DFT results

- orthorhombic cobalt zinc boride (Co₃Zn₂B₂) in #65: r2SCAN (remark: doubtful; without LO-TO splitting) highest zone-center phonon 870 cm-1
- tetragonal yttrium iron silicide (YFeSi₃) in #107: r2SCAN absorption of a small sphere in water (400 to 700 nm) 12 μm²/μm³, absorption of a small sphere in water (700 to 1350 nm) 3.8 μm²/μm³
- rhombohedral hafnium zirconium titanium oxide (HfZr₂Ti₂O₁₀) in #160, 10 GPa: r2SCAN volume 9.9 Å³/atom
- TiAlN₂(001) [P4/mmm] [rock salt (100)]/GeSb₂Te₄(0001) [R3̄m] junction: r2SCAN+rVV10 shortest distance across 2.93 Å
- rhombohedral strontium palladium oxide (SrPdO₃) in #167: r2SCAN field gradient Vzz (Sr) 4.58 ×10²¹ V/m², field gradient's asymmetry (Sr) 0.00, quadrupole coupling size (Sr) 33.8 MHz, highest NQR line (Sr) 5.63 MHz, field gradient Vzz (O) 17.6 ×10²¹ V/m², field gradient's asymmetry (O) 0.40
- tetragonal manganese silicide (Mn₃Si₄) in #139: r2SCAN elastic constant (C11) 359 GPa, elastic constant (C12) 188 GPa, elastic constant (C13) 139 GPa, elastic constant (C33) 440 GPa, elastic constant (C44) 54.8 GPa, elastic constant (C66) 136 GPa
- tetragonal intermetallic Ti₄CrGa₃ in #140, u: 5.8, j: 0.76, double counting: fixed, bands: pbesol, kelvin: 600: PBEsol+DMFT at 600 K with U = 5.8 eV, J = 0.76 eV and a fixed double counting, paramagnetic paramagnet's gap by DMFT 0.0 eV, paramagnet's largest lasting local moment along one axis by DMFT 2.53 μB, largest instantaneous local moment along one axis by DMFT 3.22 μB
- monoclinic C₁₀H₈N₂S₂ in #14, 4 GPa: r2SCAN+D3(BJ)-ATM (remark: doubtful) electron effective mass 1.07 m_e
- tetragonal iron cobalt silicide (Fe₃Co₄Si) in #139: r2SCAN elastic constant (C11) 391 GPa, elastic constant (C12) 82.9 GPa, elastic constant (C13) 152 GPa, elastic constant (C33) 325 GPa, elastic constant (C44) 156 GPa, elastic constant (C66) 82.3 GPa
- YInS3 in P21/m: r2SCAN+rVV10 bulk over shear modulus 2.50, longitudinal sound speed 4.07 km/s, transverse sound speed 2.08 km/s, mean sound speed 2.33 km/s, Debye temperature 230 K, minimum lattice thermal conductivity 0.50 W/(m K)
- hexagonal intermetallic Sr₂AuZnSn₂ in #187: r2SCAN resistivity times mean free path along worst axis 92.3 ×10⁻¹⁶ Ω m²
- monoclinic hafnium zirconium nickel arsenide (Hf₂ZrNi₄As₄) in #6: r2SCAN electrons per atom (filled shells, As 4s) 1.5, band centre from the Fermi level (filled shells, As 4s) -12.32 eV, electrons per atom (filled shells, As 4p) 3.8, band centre from the Fermi level (filled shells, As 4p) -4.53 eV
- TiPtS2Te2 in P3m1: HSE06 calculated band gap 0.00 eV
- tetragonal calcium yttrium sulfide (CaYS₂) in #123: r2SCAN shear modulus 53.7 GPa, Young's modulus 132 GPa, Poisson ratio 0.23, density 3.68 g/cm³, hydrostatic bulk modulus 80.9 GPa, universal anisotropy index 0.79
- Y2Co2AlSn3 in Cm: r2SCAN reflectance (450 nm) 51 %, reflectance (550 nm) 50 %, reflectance (633 nm) 51 %, reflectance (650 nm) 51 %
- Ti2PdCu2 in Immm: r2SCAN formation energy -0.25 eV/atom
- orthorhombic Ca₃S₂Se in #71: r2SCAN shifted to the HSE06 gap refractive index at 589 nm (along a) 2.26, refractive index at 589 nm (along b) 2.25, refractive index at 589 nm (along c) 2.26
- monoclinic BaInO₆SrW in #15: HSE06 calculated least direct gap 1.65 eV
- tetragonal intermetallic Hf₄Fe₃Cu in #123: r2SCAN net spin moment (with spin-orbit coupling) 0.83 μB per formula unit
- rhombohedral thallium indium oxide (TlInO₃) in #148: r2SCAN shifted to the HSE06 gap refractive index at long wavelengths 2.31, electronic permittivity 5.33, refractive index at 589 nm 2.61, birefringence at long wavelengths 0.057, birefringence at 589 nm 0.136, onset of direct absorption at 1 per μm 1.77 eV
- tetragonal potassium dioxide in #139: vdW-DF-cx volume 16.8 Å³/atom [expt.: volume 18.16 Å³/atom (diffraction)]
- monoclinic intermetallic VMo₂ in #12, (001) surface, thickness t = 17.4 Å: LDA work function 5.08 eV
- Cu12Sb3AsS16 in Amm2, (100) surface, ending in Cu2S2 over CuAsS2 and, on the other side, ending in CuSbS2 over S, 2 Cu, S, CuSbS2 and S: r2SCAN mean surface energy 0.33 J/m², mean tensile surface stress averaged over directions 0.6 N/m
- rhombohedral scandium tantalum phosphide (ScTaP₂) in #166: PET-OMAD-S (machine-learned potential) bulk modulus 140 GPa
- Ba2TiMnSe6 in P-3m1: r2SCAN (remark: not the ground state) lowest optical phonon at the zone centre (negative if imaginary) 28.50 cm⁻¹
- CaTaO2 in C2/m: r2SCAN volume 11.8 Å³/atom
- triclinic rubidium tin sulfide (RbSnS₃) in #2: r2SCAN+rVV10 shifted to the HSE06 gap refractive index at 589 nm (along b) 2.15, refractive index at 589 nm (at 19° from a) 2.41, refractive index at 589 nm (perpendicular to the ab plane) 2.53
- monoclinic magnesium tetraphosphide (MgP₄) in #14, N at the P position (NP), lattice site 4e (0.25, 0.21, 0.75), growth environment where the defect forms most readily: r2SCAN with HSE06 band edges formation energy with Fermi level in mid gap 1.28 eV
- tetragonal AsLiNPa in #129: r2SCAN electron mass (in the ab plane) 0.64 m_e
- Ag2ZnSiSe4 in I-4, P on Si's site: HSE06 transition level above valence band (+1/0) 1.61 eV, transition level below conduction band (+1/0) 0.36 eV, transition level above valence band (0/-1) 1.80 eV, transition level below conduction band (0/-1) 0.17 eV
- hexagonal intermetallic Y₃Mg₃PdGa₂ in #189, (101̄0) surface, outermost layer Y, subsurface Ga: r2SCAN tensile surface stress averaged over directions 0.4 N/m
- trigonal lithium titanium telluride (LiTi₃Te₆) in #164: r2SCAN+rVV10 shear modulus 23 GPa, Young's modulus 56 GPa